With r2SCAN meta-GGA, we obtain for HfBaSb2O8 (C2/m) a formation energy of -2.32 eV/atom.
With HSE06 hybrid DFT, we obtain for Fe on Ga's site next to Hf on Ga's site in β-Ga2O3 (C2/m) an E_bind for (Fe_Ga-Hf_Ga)^{•} formed from Fe_Ga^{×} + Hf_Ga^{•} (positive means attraction) of 0.05 eV and an E_bind for (Fe_Ga-Hf_Ga)^{×} formed from Fe_Ga′ + Hf_Ga^{•} (positive means attraction) of 0.62 eV.
With r2SCAN meta-GGA, we obtain for NbNaN2 (R-3m) a VB1–VB2 splitting of 0.00 eV.
With PBEsol ΔSCF, scaled to measurement, we obtain for Hf2Al2Ca3SiO12 (I41/acd) an est. first 4f-to-5d transition energy of Ce(III) in absorption of 2.93 eV.
Calculations on Sb8Te (P-3m1) with r2SCAN+D4 yield a formation energy of 0.03 eV/atom.
Calculations on amorphous La2O3-Nb2O5-BaO (32.7 mol% Nb2O5 and 23 mol% BaO, balance La2O3) with r2SCAN+rVV10 (remark: a learned potential made the glass; this method failed its lab check; its conductivities tend to be low) yield an Allen–Feldman κ at 100 K of 0.364 W m⁻¹ K⁻¹, an Allen–Feldman κ at 150 K of 0.474 W m⁻¹ K⁻¹, an Allen–Feldman κ at 200 K of 0.552 W m⁻¹ K⁻¹, an Allen–Feldman κ at 250 K of 0.606 W m⁻¹ K⁻¹, an Allen–Feldman κ at 400 K of 0.693 W m⁻¹ K⁻¹ and an Allen–Feldman κ at 500 K of 0.720 W m⁻¹ K⁻¹.
Calculations on SnO2 (I-4) with HSE06 hybrid DFT yield a theoretical energy gap of 4.00 eV. As measured, SnO2 (rutile, P42/mnm) has a band gap of 3.5 eV.
Calculations on MgZnW2N4 (P-3m1) with r2SCAN meta-GGA yield a magnesium electric field gradient (Vzz) of -0.125 ×10²¹ V/m², a magnesium electric field gradient (EFG) asymmetry parameter of 0.00, a size of the Mg NMR quadrupolar coupling CQ of 0.603 MHz, a frequency of the uppermost Mg NQR line of 0.181 MHz, a zinc electric field gradient (Vzz) of -1.16 ×10²¹ V/m² and a zinc electric field gradient (EFG) asymmetry parameter of 0.00.
Calculations on AgTiZr(100) surface (I4mm) (d_slab = 9.3 Å) with DFT (PBEsol) yield a surface energy per unit area of 1.94 J m-2.
Calculations on Cu5Pd5Y2 (Pmmm) with r2SCAN meta-GGA yield an imaginary part of the interband dielectric function at 3 eV of 9.8 and an imaginary part of the interband dielectric function at 5 eV of 5.1.
With r2SCAN+D3(BJ), we obtain for Hf2Zr2S7Se (P3m1) (-1% uniaxial strain along [0001]) a harmonic average of the effective mass of holes over crystal directions of 0.337 mₑ, a total energy per atom referenced to zero strain of 0.342 meV per atom and a tension-positive uniaxial stress of -0.406 GPa.
With r2SCAN+rVV10, we obtain for CeSbTe (P4/nmm) an antimony electric field gradient (Vzz) of -42.9 ×10²¹ V/m², an antimony electric field gradient (EFG) asymmetry parameter of 0.00, a size of the Sb NMR quadrupolar coupling CQ of 563 MHz, a frequency of the uppermost Sb NQR line of 169 MHz, a tellurium electric field gradient (Vzz) of -3.31 ×10²¹ V/m² and a tellurium electric field gradient (EFG) asymmetry parameter of 0.02.
Calculations on I41/amd Sn(110) on Fm-3m HfB12(110), fit 3 with r2SCAN+rVV10 yield a work per unit area to separate the interface into two free surfaces of 1.92 J m-2, a minimum interfacial distance of 2.25 Å and a ΔΦ (film relative to the substrate) of -0.713 eV.
Calculations on holes in YCuPb (P63mc) with HSE06 + SOC yield a Seebeck coefficient α for a doping density of 1e+18/cm³ at 300 K of -15 μV K⁻¹, a Seebeck coefficient α for a doping density of 1e+19/cm³ at 300 K of -15 μV K⁻¹, a Seebeck coefficient α for a doping density of 1e+20/cm³ at 300 K of -15 μV K⁻¹ and a Seebeck coefficient α for a doping density of 1e+21/cm³ at 300 K of 8 μV K⁻¹.
Calculations on Nb3TeCl7 (P-3m1) with r2SCAN+rVV10 yield a modulus of rigidity (G) of 17.3 GPa, a Young's modulus E of 43.6 GPa, a Poisson ratio (ν) of 0.26, a mass density of 4.18 g/cm^3, a bulk modulus of 24.8 GPa and a universal anisotropy factor AU of 5.1.
Calculations on ZnCdHg2S4 (I-42m) with HSE06 + SOC yield an intrinsic conductivity normalised by the relaxation time τ at 900 K of 0.0013 ×10¹⁸ per Ω m s.